Simulation summary

crystal, symmetry, case, theory, remark, result, observed
BaY, P63/mmc, -, DFT-r2SCAN, -, heat of formation 0.3 eV/atom, -
InAgP2Se6, No. 163, holes in the valence band, r²SCAN + spin-orbit coupling, "The undoped crystal's own electrons and holes change the coefficient by 10 μV/K or more up to 10¹⁹ per cm³ at 900 K, and the second set's often at heavier doping and lower temperature too. Those values hang on the gap, and on giving electrons and holes the same relaxation time. r2SCAN usually makes a gap too narrow. HSE06 gives these bands a gap of 1.42 eV", maximum PF/τ at room temperature 15 ×10¹⁰ W/(m K² s); maximum PF/τ at 600 K 24 ×10¹⁰ W/(m K² s); maximum PF/τ at 900 K 27 ×10¹⁰ W/(m K² s), -
AlPd3Ti, No. 63, -, DFT-r2SCAN, -, ρλ along the worst axis 42.0 ×10⁻¹⁶ Ω m², -
Zn2SSe, P1, "neutral Se-on-S antisite (site 2 of 3), 36-atom cell", DFT-r2SCAN, -, theoretical largest energy gap near the Fermi level 2.066 eV; theoretical HOMO-LUMO energy gap ΔE_HL 2.066 eV, -
cubic silicon pyrophosphate, No. 205, -, LAK, -, heat of formation -2.4 eV/atom, -
SnPtPdRh, No. 47, -, DFT-r2SCAN, -, theoretical band gap with SOC 0.00 eV, -
Ag2Cu4Sr3, No. 12, -, DFT-r2SCAN, -, Sr 4d projected DOS at the Fermi level (states/eV per Sr atom) 0.42; Cu 3d projected DOS at the Fermi level (states/eV per Cu atom) 0.055; Ag 4d projected DOS at the Fermi level (states/eV per Ag atom) 0.029, -
UAg2NaS4, No. 119, -, DFT-HSE06, -, theoretical E_gap 0.5 eV, -
cesium metavanadate, No. 57, -, DFT-r2SCAN, -, atomic volume 19 Å^3/atom, volume = 19.11 Å³/atom (diffraction)
a-Sb52Te36Sn12, -, -, r²SCAN+rVV10, a learned potential made the glass; this method failed its lab check; its conductivities tend to be low, κ_AF at room temperature 0.185 W/m-K; D_th at room temperature 0.153 mm²/s, -
Cs8Sb2Se, Immm, -, r²SCAN+rVV10, -, theoretical direct gap E_g^dir 0.97 eV; theoretical band gap with SOC 0.71 eV, -
CrPd2Ag, P4/mmm, at 16 GPa, DFT-r2SCAN, -, atomic volume 14 Å^3/atom, -
Al3FeMn2, No. 12, spin-restricted, DFT-r2SCAN, -, density ρ 5.65 g/cm3; cohesion energy 3.61 eV/atom; N(E_F) 0.609 per eV per atom, -
platinum ditelluride/WSTe vdW heterojunction, -, -, r²SCAN+rVV10 with HSE06 band edges, this method failed a lab check: barrier for holes, VBO (WSTe − PtTe2) -0.156 eV, -
Ca3PSb, No. 59, -, DFT-HSE06, -, theoretical minimum vertical band gap 1.321 eV; median of the energy distribution of optical transitions 3.989 eV, -
CrRh4Ir, Cmmm, -, r²SCAN + spin-orbit coupling, -, spin magnetization 0.13 T, -
AlFe2Nd, No. 51, -, DFT-r2SCAN, -, heat of formation -0.2 eV/atom, -
Ga6La5Ca, No. 65, -, DFT-r2SCAN, -, ε′(633 nm) -6.1; imaginary part of the relative permittivity at 633 nm 30, -
AgNi2Sc8, No. 12, -, DFT-r2SCAN, -, principal component of the electric field gradient at the nickel site 4.13 ×10²¹ V/m²; η of the EFG at Ni 0.66; Ni quadrupolar coupling magnitude 16.2 MHz; highest zero-field quadrupole resonance frequency of the Ni nuclei 8.66 MHz; principal component of the electric field gradient at the silver site -9.19 ×10²¹ V/m²; η of the EFG at Ag 0.01, -
C10H16O4, No. 2, -, r²SCAN+rVV10, -, E above hull 154 meV per atom; cohesion energy 4.55 eV/atom; density ρ 1.50 g/cm3, -
C7H7CuNO6, C2/c, -, r²SCAN+rVV10, -, mean Bader basin volume V_Bader of N 12.2 Å3; mean Bader basin volume V_Bader of H 3.0 Å3; mean Bader basin volume V_Bader of Cu 9.5 Å3; mean Bader basin volume V_Bader of C 7.9 Å3; mean Bader basin volume V_Bader of O 15.8 Å3, -
ScTaN2O, P4mm, -, DFT-PBEsol, -, atomic volume 14 Å^3/atom, -
ordered Ta2Ge0.5Si0.5C, No. 187, -, DFT-r2SCAN, -, principal component of the electric field gradient at the carbon site -0.04 ×10²¹ V/m²; η of the EFG at C 0.00, -
Pt9Fe2Sc, No. 123, "Co replacing Pt (CoPt) (site 4 of 4), 11.1% Co-doped", r²SCAN+rVV10, not the ground state, density of electronic states g(E) within roughly 0.4 eV on either side of the Fermi level 0.542 states/eV per atom; spin polarisation near the Fermi level -9.21 %; net magnetic moment of the simulation cell (spin only) 11.34 μ_B; maximum site-projected spin moment 3.612 μ_B, -
Ga2ZnAu3, No. 123, -, DFT-HSE06, -, heat of formation -0.1 eV/atom, -
Cu2Sr2O5, No. 55, single rhodium impurity atom, DFT-r2SCAN, it replaces Cu; with a chemical potential of -0.94 eV for the replaced atom, solution energy relative to the elemental solute -1.66 eV, -
Y2OTe2, No. 72, -, r²SCAN+rVV10, -, DOS at the Fermi level (SOC included) 0.002 per eV per atom, -
InPt2Ca2Ge3, No. 8, -, DFT-r2SCAN, "metallic, and in good metals electrons carry most of the heat", B/G 2.03; longitudinal speed of sound 3.68 km/s; v_t 2.01 km/s; v_m 2.24 km/s; Debye characteristic temperature 246 K; theoretical minimum κ_L 0.58 W/m-K, -
Cu4MgCaSr2Sb4, No. 12, -, DFT-HSE06, -, density of electronic states g(E) within roughly 0.4 eV on either side of the Fermi level 0.053 states/eV per atom, -
HgCu2GeSe2S2, No. 42, -, r²SCAN + spin-orbit coupling, "The undoped crystal's own electrons and holes change the coefficient by 10 μV/K or more up to 10¹⁸ per cm³ at 300 K, up to 10¹⁹ at 600 K and up to 10²⁰ at 900 K, and the second set's often at heavier doping and lower temperature too. Those values, of which some even have their sign reversed, hang on the gap, and on giving electrons and holes the same relaxation time. r2SCAN usually makes a gap too narrow. HSE06 gives these bands a gap of 0.81 eV", "c-axis Seebeck coefficient α_c (undoped, T = 300 K) -258 μV K⁻¹; c-axis Seebeck coefficient α_c (undoped, T = 600 K) -126 μV K⁻¹; c-axis Seebeck coefficient α_c (undoped, T = 900 K) -99 μV K⁻¹", -
AlAg2Ba6, No. 71, -, DFT-r2SCAN, -, closest Ag–Ag contact distance 2.84 Å; nearest-neighbour bond length d(Ba–Ag) 3.40 Å; nearest-neighbour bond length d(Ba–Al) 3.64 Å, -
C8H24MnN2Se10Sn4, No. 82, -, r²SCAN+rVV10, -, principal component of the electric field gradient at the manganese site 3.72 ×10²¹ V/m²; η of the EFG at Mn 0.00; Mn quadrupolar coupling magnitude 29.6 MHz; highest zero-field quadrupole resonance frequency of the Mn nuclei 8.89 MHz; principal component of the electric field gradient at the tin site -7.24 ×10²¹ V/m²; η of the EFG at Sn 0.31, -